First-principles data

nickel disilicide (Fm-3m) by RPA@r²SCAN => formation energy -0.22 eV atom⁻¹; vs measured: formation enthalpy -20.7 kcal/mol (CaF2 type)
inverse spinel dizinc stannate (Imma) by hybrid DFT (HSE06) => atomic volume 11.6 Å^3/atom
P1 Ru1 Y1 (P-62m) by DFT (r2SCAN) => N(EF) 0.27 per eV per atom
Heusler MnFe2Ge by DFT (r2SCAN) => net magnetic moment μ 1.42 μB per atom; vs measured: MnFe2Ge (hexagonal DO19, P63/mmc): saturation moment per atom 1.212 μB (5 K, vibrating sample magnetometry)
Ba2 Ga4 Pd1 Zn3 (P-4m2) by DFT (r2SCAN) => unscreened free-electron (Drude) plasma energy 4.52 eV, lowest of the three principal unscreened plasma energies 3.14 eV, lowest bulk plasmon energy 10.98 eV, plasmonic FOM (−Re ε/Im ε) at 633 nm 0.53, αs (opaque sample) 37 %, T_lum (film thickness 10 nm) 29 %
Cu3 Pt1 Sn4 Sr2 (P-4m2) by DFT (r2SCAN) => absorption cross section per unit volume of a small sphere in water from 400 to 700 nm 25 μm²/μm³, absorption cross section per unit volume of a small sphere in water from 700 to 1350 nm 5.1 μm²/μm³
Ag3ClF2 (Pmmn) by DFT (r2SCAN) => hull distance 3 meV/atom, cohesive energy 2.93 eV atom⁻¹, ρ 6.61 g cm⁻³
Mo1 Ta5 W6 (Immm) by DFT (r2SCAN) => bulk modulus B 264 GPa
YCrB4-type YbAlB4 by DFT (r2SCAN) => Re εr at 633 nm wavelength 0.59, ε2 at 633 nm 11
Ru2SeS3 (P21), Se 3d core level, reference: 2H-NbSe2, in space group 194 by DFT (r2SCAN) => core-level-to-VBM binding energy difference 54.20 eV, XPS chemical shift 1.10 eV, core-level binding energy shift due to initial-state effects 0.90 eV, screening contribution to the core-level shift 0.20 eV
Hf1 Na1 O6 Rb1 Te1(311) surface (F-43m) by r²SCAN+rVV10 => surface formation energy 1.44 J m⁻²
Cu1 Ni2 O6 Te1 (P1) by r²SCAN+U => single-crystal elastic constant C45 -4.3 GPa, single-crystal elastic constant C46 -7.2 GPa, single-crystal elastic constant C56 -13.4 GPa